{"compound": "hexagonal BaAuCu", "space_group": "P-6m2, No. 187", "method": "DFT-PBEsol", "remark": "without LO-TO splitting", "top zone-centre optical mode [cm-1]": 149}
{"compound": "MgSiO3", "space_group": "R32", "system": "at 8 GPa", "method": "DFT-r2SCAN", "remark": "without LO-TO splitting", "top zone-centre optical mode [cm-1]": 867, "experiment": "MgSiO3 (R-3) at ambient pressure: highest zone-centre phonon = 802 cm⁻¹ (powder, 293 K, Raman spectroscopy)"}
{"compound": "rhombohedral TiInF6", "space_group": "R-3m, No. 166", "method": "SevenNet-l3i5 (machine-learned potential)", "remark": "without LO-TO splitting", "top zone-centre optical mode [cm-1]": 593}
{"compound": "hexagonal WCo5", "space_group": "P-62m, No. 189", "method": "SevenNet-0 (machine-learned potential)", "remark": "without LO-TO splitting", "top zone-centre optical mode [cm-1]": 306}
{"compound": "CsKPb2As2", "space_group": "P3m1", "method": "PET-OMat-S+D3(BJ) (machine-learned potential)", "remark": "without LO-TO splitting", "top zone-centre optical mode [cm-1]": 187}
{"compound": "TaRh2", "space_group": "Cmmm", "system": "+1.6% biaxial strain in the (001) plane, other dimensions held", "method": "PET-OMAD-S (machine-learned potential)", "remark": "without LO-TO splitting", "top zone-centre optical mode [cm-1]": 214}
{"compound": "hexagonal Ag2P3O9", "space_group": "P63/mcm, No. 193", "method": "DFT-r2SCAN", "remark": "has imaginary modes; without LO-TO splitting", "top zone-centre optical mode [cm-1]": 1163}
{"compound": "trigonal TlNaCu2Se2", "space_group": "P-3m1, No. 164", "method": "DFT-PBEsol", "remark": "without LO-TO splitting", "top zone-centre optical mode [cm-1]": 213}
{"compound": "monoclinic SrCa5O6", "space_group": "C2/m, No. 12", "method": "DFT-PBEsol", "remark": "without LO-TO splitting", "top zone-centre optical mode [cm-1]": 468}
{"compound": "Ruddlesden-Popper Ba2ZrO4", "system": "-4.5% biaxial strain parallel to (001), zero out-of-plane strain", "method": "DFT-r2SCAN", "remark": "without LO-TO splitting", "top zone-centre optical mode [cm-1]": 679}
{"compound": "calcium ferrite-type CaAl2O4", "space_group": "Pnma, No. 62", "method": "DFT-r2SCAN", "remark": "without LO-TO splitting", "top zone-centre optical mode [cm-1]": 794}
{"compound": "trigonal CsSb(PO4)2", "space_group": "P-3, No. 147", "method": "DFT-r2SCAN", "remark": "without LO-TO splitting", "top zone-centre optical mode [cm-1]": 1279}
{"compound": "SrAl2Ge2O8", "space_group": "P-3", "method": "PET-OMat-S (machine-learned potential)", "remark": "without LO-TO splitting", "top zone-centre optical mode [cm-1]": 1037}
{"compound": "triclinic C32H30O8S2", "space_group": "P-1, No. 2", "system": "under an applied pressure of 2 GPa", "method": "r²SCAN+D3(BJ)", "remark": "without LO-TO splitting", "top zone-centre optical mode [cm-1]": 3239}
{"compound": "tetragonal ZnTl2SnAs4", "space_group": "I-42m, No. 121", "system": "fixed ZnTl2SnP4 cell", "method": "MACE-MPA-0 (machine-learned potential)", "remark": "without LO-TO splitting", "top zone-centre optical mode [cm-1]": 262}
{"compound": "tetragonal Hf2RhPd3", "space_group": "P4mm, No. 99", "method": "PET-MAD-S 1.6 (machine-learned potential)", "remark": "without LO-TO splitting", "top zone-centre optical mode [cm-1]": 199}
{"compound": "MgZnO2", "space_group": "C2/m", "system": "at 10 GPa", "method": "DFT-PBEsol", "remark": "without LO-TO splitting", "top zone-centre optical mode [cm-1]": 570}
{"compound": "NbTaV", "space_group": "Imma", "method": "MACE-MPA-0 (machine-learned potential)", "remark": "without LO-TO splitting", "top zone-centre optical mode [cm-1]": 220}
{"compound": "MgAu2F8", "space_group": "C2/m", "system": "-3% biaxial strain in the (001) plane", "method": "r²SCAN+D3(BJ)", "remark": "without LO-TO splitting", "top zone-centre optical mode [cm-1]": 652}
{"compound": "orthorhombic AuSnSb2", "space_group": "Cmmm, No. 65", "system": "under an applied pressure of 0.5 GPa", "method": "DFT-r2SCAN", "remark": "without LO-TO splitting", "top zone-centre optical mode [cm-1]": 132}
{"compound": "tetragonal K3In2Cl5", "space_group": "I4/mmm, No. 139", "system": "fixed K3In2Br5 cell", "method": "DFT-r2SCAN", "remark": "without LO-TO splitting", "top zone-centre optical mode [cm-1]": 155}
{"compound": "hexagonal AlTi5", "space_group": "P-6m2, No. 187", "system": "under an applied pressure of 10 GPa", "method": "MACE-MPA-0 (machine-learned potential)", "remark": "without LO-TO splitting", "top zone-centre optical mode [cm-1]": 313}
{"compound": "tetragonal Hf2TaNi", "space_group": "P4/mmm, No. 123", "method": "PET-OMat-S (machine-learned potential)", "remark": "without LO-TO splitting", "top zone-centre optical mode [cm-1]": 162}
{"compound": "GaAl3As2PSb", "space_group": "Pm", "system": "-1% biaxial strain in the (001) plane", "method": "DFT-PBEsol", "remark": "without LO-TO splitting", "top zone-centre optical mode [cm-1]": 408}